Calculated properties

Calculations on Bi4Te5 (P4/mmm) with r²SCAN+rVV10 yield a computed band gap of 0.0 eV.
With HISS, we obtain for Ge4Si7C (P3m1, #156) (under biaxial strain of +0.75% in the (0001) plane) a computed band gap of 0.2 eV.
With HSE06 hybrid DFT, we obtain for SiC (Imm2) (-1.6% biaxial strain in the (100) plane) a computed band gap of 1.5 eV. When unstrained SiC (4H, P63mc) is measured, the band gap is 3.2 eV (indirect).
With GW (G₀W₀@r²SCAN), we obtain for rutile GeO2 (P42/mnm) (start: r²SCAN) a computed band gap of 4.6 eV. Experimentally, it has a band gap of 4.68 eV (rutile).
With MGGAC, we obtain for LiBa2SbO (P4/mmm, #123) (remark: doubtful: the gap is so narrow that the bands may be crossed or inverted) a computed band gap of 0.1 eV.
With HSE06 hybrid DFT, we obtain for Cs2O (Pn-3m) a computed band gap of 0.6 eV. As measured, Cs2O (R-3m) has a band gap of 1.65 eV (powder, 4.2 K, optical absorption).
Calculations on ordered ZnGe0.5Si0.5As2 (I-4, #82) with HSE06 hybrid DFT yield a computed band gap of 1.4 eV.
Calculations on AgNiCoO4 (Pnma, #62) with HSE06 hybrid DFT yield a computed band gap of 1.3 eV.
Calculations on ordered Cs0.5Na0.5ZnAs (P4mm, #99) with rSCAN yield a computed band gap of 0.5 eV.
With HSE06 hybrid DFT, we obtain for Ba2HBr2F (P-4m2, #115) a computed band gap of 4.9 eV.
Calculations on Sc2Ge (P4/nmm) with HSE06 hybrid DFT yield a computed band gap of 0.0 eV.
Calculations on Ba2Cd2P3 (C2/m, #12) with HSE06 hybrid DFT yield a computed band gap of 0.9 eV.
With HSE06 hybrid DFT, we obtain for SrSbAsO6 (P-31m, #162) a computed band gap of 4.7 eV.
With optB88-vdW, we obtain for Co3Ni5 (P2/m, #10) a computed band gap of 0.0 eV.
Calculations on Ba4BiAsBr2 (P2/m) with HSE06 hybrid DFT yield a computed band gap of 1.3 eV.
Calculations on ordered SnPTe0.5Se0.5 (Imm2, #44) with HSE06 hybrid DFT yield a computed band gap of 0.0 eV.